Computed values

Crystal; Symmetry; System; expt.; Functional; Remark; Result
D023 MgAg3; -; -; -; DFT-r2SCAN; -; Fermi-level density of states 0.24 per eV per atom
orthorhombic Pt3Ni3Cd2; #47; -; -; DFT-r2SCAN; -; volume per atom 14.5 Å³/atom
Li3Sc3TcO8; R-3m; -; -; DFT-r2SCAN; -; average electron effective mass 2.30 m0
WTe2; P-6m2; -; WTe2 (Pmn21): Debye temperature 134 K (from the heat capacity); r2SCAN+rVV10; -; "Pugh ratio (K/G) 1.77; longitudinal sound velocity v_L 2.69 km s⁻¹; transverse acoustic velocity 1.53 km s⁻¹; average sound speed v_avg 1.70 km s⁻¹; T_D 170 K; minimum phonon thermal conductivity 0.36 W/mK"
monoclinic Ba2Sc2O5; #14; -; -; DFT-r2SCAN; -; average electron effective mass 0.53 m0
cubic Pu4BiAs3; #221; -; -; DFT-r2SCAN; -; "D(E) averaged from about 0.2 eV below to about 0.2 eV above E_F 1.280 states/eV per atom; near-E_F spin polarization 99.83 %; highest spin magnetic moment among all atomic sites 4.903 μ_B"
LiGaSi2O6; C2/c; Ga vacancy; -; DFT-HSE06; The perfect crystal gains by a distortion that a defect or a carrier set off in another calculation, so it is probably unstable at 0 K, and these numbers are for the undistorted form; donor level (+/0) below E_c 4.60 eV
tetragonal CsAgF3(101); #140; terminated by half a layer of CsF over F, from the bulk band edges; -; DFT-r2SCAN; -; surface electron affinity χ 5.66 eV
monoclinic Sr2ScPaO6; #14; -; -; DFT-r2SCAN; -; "avg. Bader vol. (Sr) 16.7 Å3; avg. Bader vol. (Sc) 8.4 Å3; avg. Bader vol. (Pa) 15.3 Å3; avg. Bader vol. (O) 14.7 Å3"
monoclinic PdS2O7; #14; -; -; r2SCAN shifted to the HSE06 gap; -; "long-wavelength refractive index 1.74; clamped-ion dielectric permittivity ε(∞) 3.03; refractive index at a wavelength of 589 nm 1.78; double refraction at long wavelengths 0.029; Δn(589 nm) 0.040; V_d 23"
orthorhombic Sc4As3S; #65; +2% biaxial strain in the (001) plane; -; DFT-PBEsol; -; softest optical mode frequency at q = 0 (negative if unstable) 109.4 cm⁻¹
Cmc21 Bi2SiO5(100) on Pa-3 PtP2(110); -; -; -; r2SCAN+rVV10; -; "work of interfacial separation 1.91 J m⁻²; minimum interfacial distance 1.54 Å"
rhombohedral Rh3Te8; #148; -; -; DFT-r2SCAN; -; "width of the photon-energy interval showing hyperbolic behaviour 0.13 eV; CIE 1976 a,b chroma 3; L* 75.7; redness (a*) 1; b* -3; minimum plasma frequency over polarization directions 1.39 eV"
Sr9Pb3N2; P-3m1; -; -; DFT-r2SCAN; -; total spin magnetic moment with spin-orbit coupling 0.93 μB per formula unit
HgCdO2 (010) deposited on hexagonal MoTe2 (0001); -; -; -; r2SCAN+rVV10 with HSE06 band edges; -; "ΔE_v (film relative to the substrate) -0.574 eV; ΔE_c (film relative to the substrate) 0.0681 eV"
monoclinic Zr5TaN6; #12; -; -; DFT-r2SCAN; -; "interband part of Im ε(ω) at a photon energy of 0.5 eV 53; interband part of Im ε(ω) at a photon energy of 0.75 eV 15; interband part of Im ε(ω) at a photon energy of 1 eV 6.5; interband part of Im ε(ω) at a photon energy of 1.25 eV 3.4; interband part of Im ε(ω) at a photon energy of 1.5 eV 2.0; interband part of Im ε(ω) at a photon energy of 2 eV 1.3"
tetragonal MnSiAl; #131; -; -; PBEsol+SOC; -; "D(E) averaged from about 0.2 eV below to about 0.2 eV above E_F 0.521 states/eV per atom; highest spin magnetic moment among all atomic sites 1.019 μ_B; maximum on-site orbital magnetic moment (absolute value) 0.007 μ_B"
Ti4Fe3Co; Pmmm; -; -; DFT-r2SCAN; -; K 115 GPa
triclinic C17H12MnNO4; #2; -; -; r2SCAN+rVV10; -; volume per atom 10.2 Å³/atom
orthorhombic NbRuPd; #63; -; -; DFT-r2SCAN; -; enthalpy of formation -0.30 eV/atom
Yb (100) on SnO (001); -; -; -; r2SCAN+rVV10 with HSE06 band edges; this method failed a lab check: a barrier's change between two metals on one substrate; "n-type Schottky barrier -0.06 eV; p-type Schottky barrier 0.30 eV"
tetragonal Hf2CrNi; #123; -; -; DFT-r2SCAN; -; "absorption cross section per unit volume of a small sphere in water from 400 to 700 nm 15 μm²/μm³; absorption cross section per unit volume of a small sphere in water from 700 to 1350 nm 5.5 μm²/μm³"
orthorhombic Ba4Te2I3; #71; -; -; DFT-r2SCAN; -; "shear modulus 8 GPa; modulus of elasticity 22 GPa"
Pd5Cu2Ga; Pbam; -; -; DFT-r2SCAN; -; "zz component of the Cu electric-field-gradient tensor in its principal axis system -0.88 ×10²¹ V/m²; electric field gradient asymmetry η at the copper nucleus 0.84; magnitude of e²qQ/h at the Cu site 4.66 MHz; Cu NQR frequency ν_NQR (highest line) 2.59 MHz; zz component of the Ga electric-field-gradient tensor in its principal axis system 3.58 ×10²¹ V/m²; electric field gradient asymmetry η at the gallium nucleus 0.47"
monoclinic C20H12CuN2O4; #15; -; -; DFT-HSE06; -; maximum absolute local magnetic moment on Cu (atomic-sphere integration) 0.72 μ_B
monoclinic Li3TiV4O8; #12; -; -; r2SCAN+U shifted to the HSE06 gap; -; "calculated onset–gap separation (E_onset − E_gap) 0.03 eV; linear absorption coefficient (direct transitions, 589 nm) 34 per μm; photovoltaic efficiency limit of a 0.5 μm film from direct optical transitions 32.2 %"
SrYAgSeS2; Cmcm; -; -; DFT-r2SCAN; -; ε(0) 17.8
rhombohedral Cd2Mg3S2Te3; #160; +2% biaxial strain in the (0001) plane; -; AM05; -; softest optical mode frequency at q = 0 (negative if unstable) 23.24 cm⁻¹
2H-YCuO2; P63/mmc; -; -; DD-RSH-CAM; -; calculated minimum direct energy gap 5.167 eV
tetragonal W8AlB3; #89; -; -; DFT-HSE06; -; incompressibility 327 GPa
orthorhombic K2CaInSb2; #72; -; -; r2SCAN+rVV10; -; "daylight transmittance of a 10 nm film 50 %; hyperbolic bandwidth 0.43 eV; mean ε2 over 800–2500 nm (interband only, no Drude term) 4.2"
CaRhCuSi2; I-4m2; -; -; DFT-r2SCAN; -; "4d orbital population per Rh atom (occupied states) 8.5; mean energy of the filled rhodium 4d states measured from the Fermi level -3.12 eV; 3d orbital population per Cu atom (occupied states) 9.7; mean energy of the filled copper 3d states measured from the Fermi level -3.77 eV; 3p orbital population per Si atom (occupied states) 3.2; mean energy of the filled silicon 3p states measured from the Fermi level -3.49 eV"